Calculated properties

Task: estimate the r2SCAN+rVV10 result for LiYUSe4 (Imma, orthorhombic).
Answer: mean net atomic charge of Li from Bader analysis 0.90 e, mean net atomic charge of Y from Bader analysis 1.96 e, mean net atomic charge of U from Bader analysis 2.00 e and mean net atomic charge of Se from Bader analysis -1.21 e

Task: estimate the LDA result for AgGa3As2Te2 (P-4m2).
Answer: frequency of the lowest Γ-point optical mode (negative values denote imaginary frequencies) 28.75 1/cm

Q: What does PET-OMat-S (machine-learned potential) give for V7Ru (I4/mmm, tetragonal) (uniaxial [001] strain of -1.5%)?
A: The V/N is 13.3 Å³ per atom.

Q: What does HSE06, as a correction to r2SCAN+rVV10 give for the (21-31) surface plane of zinc orthogermanate (R-3, rhombohedral) (remark: about 0.3 eV more on a face of like energy)?
A: The surface HSE06 ionization potential is 8.29 eV and the surface hybrid-functional (HSE06) electron affinity at the most stable facet is 4.19 eV.

Q: What does r2SCAN+SOC give for MnTc2O8 (C2/m, monoclinic)?
A: The Tc orbital magnetic moment (spin quantization axis along b) is 0.000 Bohr magnetons.

Q: What does r2SCAN give for a Pt7Cu/c-BN(001) Schottky junction?
A: The specific interfacial energy is 3.97 J/m2.

Task: estimate the r2SCAN+rVV10 result for KBeVTe3 (P2_1/m, monoclinic).
Answer: electron effective mass along a direction 8° from [101] 2.0 mₑ, electron m* (∥ b) 3.1 mₑ and electron effective mass along a direction 10° from [10−1] 4.1 mₑ

Q: What does a Pourbaix diagram (r2SCAN, with tabulated energies of ions and oxides) give for NdGeSi (Imma, orthorhombic) (pH: 7)?
A: The energy above the Pourbaix hull at pH = 7 and E = 1.23 V is 7.43 eV/atom, the mole fraction of constituent elements other than O and H leached or evolved as gas at 1.23 V, pH 7 is 100 % and the volume ratio of oxygen-containing solid products to the parent phase at pH 7 and 1.23 V is 0.0.

Task: estimate the r2SCAN with HSE06 band edges result for Br on Se's site in BaSrCu2Se2F2 (P4mm) (site 1a at 0 0 0.5).
Answer: (+1/-1) thermodynamic transition level above the valence band edge 2.09 eV and (+1/-1) thermodynamic transition level below the conduction band edge 0.44 eV

Q: What does r2SCAN give for Y3CuZn3 (C2/m, monoclinic)?
A: The V/N is 21.4 Å³ per atom.

Q: What does rMGGAC give for Li2MgCdAs2 (P-4m2, tetragonal)?
A: The hole effective mass mh* harmonically averaged over directions is 0.324 mₑ.

Task: estimate the HSE06+SOC result for conduction electrons in Cu2Ga2TeS3 (C2, monoclinic).
Answer: max. power factor/τ (T = 300 K) 1.6 ×10¹⁰ W/(m K² s), max. power factor/τ (T = 600 K) 4.5 ×10¹⁰ W/(m K² s) and max. power factor/τ (T = 900 K) 12 ×10¹⁰ W/(m K² s)

Q: What does r2SCAN give for BaSrMgAsP (Cmc2_1, orthorhombic)?
A: The Kurtz–Perry effective second-harmonic generation coefficient dKP is 8.86 pm/V, the maximum second-order NLO coefficient d for co-polarized fundamental and SH waves is 20.5 pm/V and the Miller coefficient is 0.032 pm/V.

Q: What does r2SCAN+U give for Ba2AlV2F11 (P3_2, trigonal)?
A: The formation enthalpy is -3.67 eV/atom.

Q: What does r2SCAN+rVV10 with HSE06 band edges give for hexagonal MgTe(11-20) on top of rosiaite-type PbSb2O6(10-12)?
A: The VBO (film − the substrate) is 1.64 eV and the CBO (film − the substrate) is 1.54 eV.

Task: estimate the r2SCAN+SOC result for rubidium hexachlorotechnetate (Fm-3m, cubic).
Answer: orbital contribution to the Cl magnetic moment with spins oriented along the c axis 0.003 Bohr magnetons and orbital moment μL of Cl for spins parallel to the a axis 0.003 Bohr magnetons

Task: estimate the HSE06 result for Li7Nb12O24 (P-1, triclinic).
Answer: largest sphere-integrated Nb moment magnitude 0.23 Bohr magnetons

Task: estimate the r2SCAN result for Zr5Al3C (P6_3/mcm, hexagonal) (remark: In frozen waves, with the same functional and other k-points, the mode nearest to the one at 51 cm⁻¹ lies at 23, so that frequency is doubtful).
Answer: per cent change in a-axis length for a unit-cell volume change of 1 per cent 0.27 and % change in c per 1% change in cell volume 0.47

Q: What does r2SCAN give for CuAu8Si2 (Immm, orthorhombic)?
A: The D(EF) with spin-orbit interaction is 0.29 per eV per atom.

Task: estimate the r2SCAN result for Y3Ir2Ag (P4/mmm, tetragonal).
Answer: ρλ product along the least favorable axis 15.9 ×10⁻¹⁶ Ω m²

Task: estimate the DD-r2SCANH with spin-orbit coupling result for zinc(II) sulfate (Pna2_1, orthorhombic).
Answer: calculated band gap Eg 8.68 eV

Q: What does MS2 give for CsKBrI (R3m, rhombohedral) (uniaxial [0001] strain of +1%)?
A: The V/N is 46.7 Å³ per atom.

Q: What does r2SCAN give for the (210) surface plane of phosphoryl nitride (P4_1, tetragonal)?
A: The surface formation energy is 1.48 J/m2.

Task: estimate the r2SCAN+rVV10 with HSE06 band edges result for a substitutional Te impurity at the Sb site in orthorhombic BiSbSe3 (defect formation energy minimized over growth conditions).
Answer: formation energy in the +1 charge state with the Fermi level at the valence band maximum -0.47 eV, formation energy in the 0 charge state with the Fermi level at the valence band maximum 0.70 eV and formation energy in the -1 charge state with the Fermi level at the valence band maximum 1.67 eV

Q: What does r2SCAN give for Mn2Rh (Cmcm)?
A: The calculated band gap Eg is 0.00 eV.

Task: estimate the r2SCAN+rVV10 result for Ca4Bi2Te (I-42d, tetragonal) (temp. 600 K).
Answer: 100 × F_cubic/F_harmonic at classical thermal displacements 27, four-phonon percentage of the total scattering rate of heat-carrying phonons 11 and 100 × κC/(κP + κC) 24

Task: estimate the r2SCAN+rVV10 result for GdInBr6 (C2).
Answer: saturation magnetisation μ_0M_s 0.31 T

Task: estimate the PBE0 result for Cs2MgHfO4 (I-4).
Answer: formation enthalpy -2.54 eV/atom

Q: What does r2SCAN with HSE06 band edges give for a Ti vacancy in Ba2Ti4O9F2 (C2/m, monoclinic) (Wyckoff 4i, x = 0.17, y = 0, z = 0.23, growth conditions giving the defect its lowest formation energy)?
A: The formation energy in the +2 charge state with the Fermi level at the valence band maximum is 3.25 eV, the formation energy in the +1 charge state with the Fermi level at the valence band maximum is 4.02 eV, the formation energy in the 0 charge state with the Fermi level at the valence band maximum is 5.17 eV, the formation energy in the -1 charge state with the Fermi level at the valence band maximum is 6.66 eV and the formation energy in the -4 charge state with the Fermi level at the valence band maximum is 12.66 eV.

Q: What does r2SCAN+SOC give for SrYbI4 (P2/m, monoclinic)?
A: The r2SCAN gap with SOC is 0.36 eV.

Q: What does r2SCAN+U give for CsCaPuF6 (Imma, orthorhombic)?
A: The energy separation between the spin-up and spin-down valence band maxima is 4.31 eV and the energy separation between the spin-up and spin-down conduction band minima is 0.39 eV.

Q: What does r2SCAN give for WIrO4 (Cmmm, orthorhombic) (-1% isotropic strain within the (100) plane)?
A: The N(E) within ~0.2 eV of EF is 0.226 states/eV per atom, the energy relative to the unstrained structure is 4.738 meV atom⁻¹ and the mean biaxial stress (tension positive) is -6.571 GPa.